Crystal, Space group, Case, Theory, Remark, Result, measured
CsBiF6, R-3, -, DFT-r2SCAN, -, elastic constant (C15) -0.6 GPa, -
alpha-ZnP2, P43212, -, DFT-HSE06, -, calculated band gap 2.2 eV, "band gap = 2.22 eV (roughly, an indirect gap, at 4.2 K, by optical absorption, on a single crystal)"
LaMgZn2Si2, P-3m1, -, DFT-r2SCAN, -, interband ε2 (3 eV) 23; interband ε2 (5 eV) 8.3, -
Y₆Bi₃TeSe₂ (0 1 0), #12, 12.8 Å thick film, PET-OMat-S (machine-learned potential), -, surface energy 0.8 J/m², -
Au₇InGe₂, #139, -, DFT-r2SCAN, -, plasma frequency 6.88 eV; rms Fermi velocity 9.97 ×10⁵ m/s; resistivity times mean free path 10.7 ×10⁻¹⁶ Ω m²; lowest plasma frequency 6.51 eV; highest plasma frequency 7.06 eV; resistivity times mean free path along best axis 10.4 ×10⁻¹⁶ Ω m², -
V4FeW3, Im-3m, +3.6% shear strain between [110] and [001], TASK, -, density of states within about 0.2 eV of the Fermi level 0.445 states/eV per atom, -
LaSi2P6, Cmc21, "As on P's site, site 8b at 0.21 0.12 0.04, in the growth that favours it most", r2SCAN with HSE06 band edges, further charges may be stable, formation energy with Fermi level at valence band top (charge 0) -0.04 eV, -
LaRu₂GeP, #107, -, PBEsol+DMFT, -, largest lasting moment of a d shell in the paramagnet 0.020 μB; largest instantaneous moment of a d shell 1.455 μB; mass enhancement of the quasiparticles 1.073, -
Sc₅AsTe₅ (0 0 1), #12, "top layer half a plane of Te, then Te and Sc", r2SCAN+rVV10, -, outer atoms move out from slab middle (Te) 0.06 Å, -
LaInF6, Fm-3m, -, DFT-HSE06, -, calculated least direct gap 8.37 eV; calculated band gap with spin-orbit coupling 8.08 eV, -
RuGe, #221, -, DFT-r2SCAN, "doubtful: differences from other cells or methods may come from unequal k-meshes, smearings or other settings", mean linear thermal expansion coefficient at 300 K 9.134 10⁻⁶/K; mean Grüneisen parameter at 300 K 2.301, -
Cr3FeP4, Pm, -, r2SCAN + spin-orbit coupling, -, spin magnetisation 0.26 T, -
olivine-type CaYbInS₄, -, at 300 kelvin, r2SCAN+rVV10, -, lattice thermal conductivity within one 100 nm grain (a) 1.3 W/(m K); lattice thermal conductivity within one 100 nm grain (b) 2.5 W/(m K); lattice thermal conductivity within one 100 nm grain (c) 2.2 W/(m K), -
zincblende zinc(II) selenide, #216, "Mnᵢ migration, 1+ charge state, unpaired electrons: 4", DFT-r2SCAN, -, migration barrier (in all three dimensions) 0.37 eV, -
ZrTeSeS, #11, -, r2SCAN+rVV10, -, exfoliation energy 21.9 meV/Å²; exfoliation energy 56 meV/atom; layer ionisation energy 4.99 eV, -
Sr2CaP2, Ibam, C on P's site, r2SCAN+rVV10 with HSE06 band edges, -, zero phonon line (hole capture at charge -1) 1.02 eV; relaxation energy (hole capture at charge -1) 0.41 eV; mean phonon energy (hole capture at charge -1) 24 meV; lower bound on the Huang Rhys factor (hole capture at charge -1) 17.3; classical barrier to nonradiative capture (hole capture at charge -1) 0.23 eV; emission peak if radiative (hole capture at charge -1) 0.61 eV, -
Hf₄Ti₃Nb, #25, -, DFT-r2SCAN, -, formation energy 0.0 eV per atom, -
Pb₂TeO₅, #15, valence-band holes, r2SCAN + spin-orbit coupling, -, Seebeck coefficient at 300 K (doping 1e+18 per cm³) 652 μV/K; Seebeck coefficient at 300 K (doping 1e+19 per cm³) 454 μV/K; Seebeck coefficient at 300 K (doping 1e+20 per cm³) 261 μV/K; Seebeck coefficient at 300 K (doping 1e+21 per cm³) 106 μV/K, -
Ni5Ga2Ge, I4/mmm, -, DFT-r2SCAN, -, plasma frequency 3.91 eV; rms Fermi velocity 4.04 ×10⁵ m/s; resistivity times mean free path 13.9 ×10⁻¹⁶ Ω m²; lowest plasma frequency 3.83 eV; highest plasma frequency 4.09 eV; resistivity times mean free path along best axis 13.8 ×10⁻¹⁶ Ω m², -
tetragonal barium dioxide, #139, shear strain of +3.6% between the [001] and [110] directions, DFT-r2SCAN, -, static dielectric constant 14, "unstrained BaO2 (C11, I4/mmm): static permittivity = 10.7 (at 2 MHz)"
Rb4Y3NpS8, R-3m, -, r2SCAN+rVV10, -, effective density of valence states at 300 K 1.1e+20 per cm³; distance to the next valence band of its spin 0.00 eV; distance to the valence top of the other spin 1.77 eV, -
Ga₂AlAsTe₃, #8, electron carriers, r2SCAN + spin-orbit coupling, "The undoped crystal's own electrons and holes change the coefficient by 10 μV/K or more up to 10¹⁸ per cm³ at 600 K and up to 10¹⁹ at 900 K, and the second set's often at heavier doping and lower temperature too. Those values hang on the gap, and on giving electrons and holes the same relaxation time. r2SCAN usually makes a gap too narrow. HSE06 gives these bands a gap of 0.75 eV", Seebeck coefficient at 600 K (doping 1e+18 per cm³) -344 μV/K; Seebeck coefficient at 600 K (doping 1e+19 per cm³) -352 μV/K; Seebeck coefficient at 600 K (doping 1e+20 per cm³) -181 μV/K; Seebeck coefficient at 600 K (doping 1e+21 per cm³) -64 μV/K, -
Ca₂HgBr₆, #12, -, r2SCAN+rVV10 shifted to the HSE06 gap, -, refractive index at long wavelengths 1.93; electronic permittivity 3.71; refractive index at 589 nm 1.99; birefringence at long wavelengths 0.037; birefringence at 589 nm 0.037; Abbe number 18, -
Hf₃TiIr₁₂, #123, -, DFT-r2SCAN, -, resistivity times mean free path along worst axis 10.7 ×10⁻¹⁶ Ω m², -
AgSiF5, C2/c, -, DFT-r2SCAN, -, elastic constant (C46) 1.8 GPa, -
V₂CTe₂, #166, -, r2SCAN+rVV10, -, states at the Fermi level 0.42 per eV per atom, -
Li3FeF6, Pna21, at 300 K, r2SCAN+U, -, lattice thermal conductivity within one 100 nm grain (a) 1.5 W/(m K); lattice thermal conductivity within one 100 nm grain (b) 1.9 W/(m K); lattice thermal conductivity within one 100 nm grain (c) 2.1 W/(m K), -
K₂TaI₆, #225, -, MACE-MPA-0 (machine-learned potential), -, volume 42 Å³ per atom, -
Rh3In2Sn2, R-3m, -, DFT-r2SCAN, -, width of hyperbolic range 0.00 eV; mean interband ε2 from 800 to 2500 nm 31, -
SnMoO₂, #13, -, r2SCAN+U+rVV10, -, field gradient Vzz (O) 1.36 ×10²¹ V/m²; field gradient's asymmetry (O) 0.35; quadrupole coupling size (O) 0.842 MHz; highest NQR line (O) 0.247 MHz, -
Tl2Ag2TiSe4, C222, -, r2SCAN+rVV10, -, electron density of states mass 2.7 m_e; effective density of conduction states at 300 K 1.1e+20 per cm³; distance to the next conduction band 0.08 eV; hole mass 0.59 m_e; hole density of states mass 1.7 m_e; effective density of valence states at 300 K 5.7e+19 per cm³, -
Imma MgB₇(011)/C2/m AlWO₄(201̄) stack, -, -, r2SCAN+rVV10, -, work of separation 1.93 J/m²; shortest distance across 1.45 Å; interface dipole -1.14 eV, -